Computed values

formula; symmetry; case; experiment; method; remark; result
monoclinic As1 Ge1 Se1; C2/m; atomically thin sheet, 3 layers thick; -; HSE06+D3; -; computed minimum direct band gap 1.446 eV
cubic N1 V3 Zn3; Fd-3m; -; -; r²SCAN; -; "V–N nearest-neighbor distance 2.03 Å; shortest Zn–Zn distance 2.39 Å"
orthorhombic La2 Rh3 Si5; Ibam; -; -; r²SCAN; -; "a-axis plasma energy 2.1 eV; plasma frequency along the b axis 2.5 eV; c-axis plasma frequency 3.0 eV"
monoclinic ordered ZnSiAs1.5P0.5; C2; V(Si); -; r2SCAN with HSE06 band edges; -; emission linewidth at 300 K for hole capture by the -2 charge state 0.22 eV
Hg1 O2 Sr1; -; (11-20)-oriented slab, about 12 Å thick, with cadmium in place of the outermost mercury; -; r²SCAN; -; electron affinity 2.12 eV
Ca3In11; Immm; -; -; r²SCAN; -; "C_abs/V of a small sphere in water (400–700 nm) 10 μm²/μm³; C_abs/V of a small sphere in water (700–1350 nm) 3.6 μm²/μm³"
orthorhombic Al4 Co1 Fe1 Y2; Amm2; -; -; r²SCAN; -; "average QTAIM charge of Y 1.58 e; average QTAIM charge of Fe -2.64 e; average QTAIM charge of Co -3.22 e; average QTAIM charge of Al 0.67 e"
cubic Al3 Cr1; Pm-3m; -; -; r²SCAN; -; "average QTAIM charge of Cr -0.16 e; average QTAIM charge of Al 0.05 e"
hexagonal MoO3 (molybdenum trioxide); P63/m; absolute temperature 300 K; -; r²SCAN; -; "lattice thermal conductivity along the a axis 1.7 W/mK; κ_L,b 1.7 W/mK; κ_ph ∥ c 8.8 W/mK"
AlAs(110) [F-43m] with a NbN(100) [Fm-3m] overlayer; -; -; -; r2SCAN+rVV10; this method failed a lab check: work of separation; work of separation W_sep 0.95 J/m^2
cubic In1 Ir1 Rh1 Sc1; F-43m; -; -; r²SCAN; -; "Rh–In nearest-neighbor distance 2.77 Å; Sc–Ir nearest-neighbor distance 2.77 Å; Sc–Rh nearest-neighbor distance 2.77 Å"
monoclinic Cl4 K1 Mo1 O1; P21/c; -; -; r2SCAN+U+rVV10; -; "conduction-band density-of-states effective mass 7.5 m₀; effective density of states in the conduction band at 300 K 5.2e+20 cm⁻³; energy offset of the next same-spin conduction band 0.00 eV; hole density-of-states effective mass 21 m₀; hole effective density of states (Nv) at 300 K 2.3e+21 cm⁻³; splitting between the top valence band and the next same-spin band 0.00 eV"
monoclinic Co3 Pd2 Ru2; C2/m; -; -; MACE-MPA-0 (machine-learned potential); -; bulk modulus B_0 196 GPa
tetragonal C1 Cu1 La1 Mn1; P4/nmm; -; -; r²SCAN; -; "ε_1 at 633 nm 1.8; optical dielectric constant (imaginary part, 633 nm) 17"
monoclinic Se6 Sn2 Ti1; C2/m; keeping the HfSn2Se6 lattice; -; r2SCAN+D3(BJ); without LO-TO splitting; highest phonon wavenumber at q = 0 (without LO–TO splitting) 261 1/cm
rhombohedral Pt1 Te1; R-3m; -; -; r2SCAN+rVV10; -; "imaginary dielectric function ε_2 (interband only) at 3 eV 9.6; imaginary dielectric function ε_2 (interband only) at 5 eV 7.8"
tetragonal Ga2 Ir1 Pd1 Sr1; P4/nmm; -; -; r²SCAN; -; total DOS at the Fermi energy calculated with SOC 0.50 per eV per atom
rhombohedral Bi2 Cs5 Cu1; R-3m; -; -; rev-vdW-DF2; -; effective mass of electrons 0.15 m₀
Ca2Ag3Sn5; Cmc21; -; -; r²SCAN; -; "average QTAIM charge of Ca 1.39 e; average QTAIM charge of Ag -0.58 e; average QTAIM charge of Sn -0.21 e"
monoclinic O8 Ti1 V3; Cc; -; -; r2SCAN+U; -; elastic tensor component C46 4.6 GPa
monoclinic Al1 Ga5 N1 P5; Pm; neutral N(P) (site 2 of 5), 24 atoms per supercell, pure elements as reference; -; PBEsol; -; defect formation enthalpy ΔH_f 0.39 eV
triclinic Ba8 Hg1 O32 Sr7; P1; -; -; HSE06; -; computed energy band gap 3.38 eV
hexagonal Al1 C2 Ge1 Nb4; P-6m2; -; -; HSEsol; -; "elastic stiffness constant C33 321.6 GPa; elastic stiffness constant C44 177.4 GPa; Poisson's ratio ν_H in the Hill approximation 0.251; aggregate compressional wave velocity V_P 7.164 km s⁻¹; transverse acoustic velocity v_T in polycrystalline form 4.132 km s⁻¹; θ_D from the mean sound velocity 566.3 K"
triclinic C12H12F12; P-1; -; -; r2SCAN+rVV10; -; "elastic tensor component C24 0.5 GPa; elastic tensor component C25 1.7 GPa; elastic tensor component C26 1.2 GPa; elastic tensor component C34 5.3 GPa; elastic tensor component C35 1.9 GPa; elastic tensor component C36 6.6 GPa"
Li3Lu(BO3)2; P21/c; -; -; r²SCAN; -; "conduction-band density-of-states effective mass 0.62 m₀; effective density of states in the conduction band at 300 K 1.2e+19 cm⁻³; energy separation to the next conduction band 0.99 eV; effective hole mass 2.8 m₀; hole density-of-states effective mass 5.0 m₀; hole effective density of states (Nv) at 300 K 2.8e+20 cm⁻³"
triclinic C5H9NO3S; P1; -; -; SCAN; -; effective mass of electrons 3.10 m₀
Pb2MnPuO6; C2/m; -; -; r2SCAN+U; -; net spin moment 0.00 μB/atom
NaYbMnO3; Cmcm; -; -; r2SCAN+U; -; "electron effective mass along the a axis 36 m₀; electron mass parallel to the c-axis 40 m₀"
monoclinic Cu3 K1 S2; C2/m; -; a = 14.773, b = 3.946, c = 8.182 Å (single crystal, X-ray diffraction, on the paper's own axes); HSEsol; -; "lattice constant a 14.566 Å; b 3.869 Å; lattice constant c 8.131 Å; lattice parameter β 113.50 degrees"
La2SiO5(10-1) [P21/c] with a Pt(111) [Fm-3m] overlayer; -; -; -; r2SCAN+rVV10; -; "shortest interatomic distance across the interface 2.08 Å; dipole-induced potential shift at the interface 1.72 eV"
rhombohedral Bi2 S2 Se1; R-3m; -; -; HSE06+D3; -; computed energy band gap 1.23 eV
orthorhombic F4 H4 N1 Sc1; Pnma; -; -; r2SCAN+rVV10; -; "hole density-of-states effective mass 14 m₀; hole effective density of states (Nv) at 300 K 1.3e+21 cm⁻³; splitting of the top two valence bands 0.00 eV"